TaNb3AsSb3 [Pmm2]
functional: HSE06
cell volume per atom: 20.0 Å^3/atom

La3MgCu3 [Cmcm]
functional: r²SCAN
cell volume per atom: 24.2 Å^3/atom

Y2Sn3 [P-1]
functional: r²SCAN
cell volume per atom: 26.6 Å^3/atom

ZnGa2SiAs2P2 [Fmm2]
functional: r²SCAN+D4
cell volume per atom: 20.6 Å^3/atom

Ba2Nb6O15(TeO3)2 [C2/m]
functional: r²SCAN
cell volume per atom: 14.8 Å^3/atom
measured: volume = 14.57 Å³/atom (diffraction)

C34H26 [P-1]
functional: r²SCAN+rVV10
cell volume per atom: 9.8 Å^3/atom
measured: volume = 10.18 Å³/atom (293 K, diffraction)

Tb4N2Se3 [C2/m]
functional: r²SCAN
cell volume per atom: 23.1 Å^3/atom
measured: volume = 23.02 Å³/atom (diffraction)

LaYNi2Ge2 [P-3m1]
functional: r²SCAN
cell volume per atom: 19.9 Å^3/atom

MgScZr [I4mm]
functional: r²SCAN
cell volume per atom: 23.5 Å^3/atom

LiTl3Zr3S8 [R-3m]
functional: r²SCAN
cell volume per atom: 24.4 Å^3/atom

Ra2UPuO6 [Fm-3m]
functional: r²SCAN+U
cell volume per atom: 17.9 Å^3/atom

ordered Na0.5Li0.5Ge [I-42d], nonmagnetic calculation
functional: r²SCAN
cell volume per atom: 27.6 Å^3/atom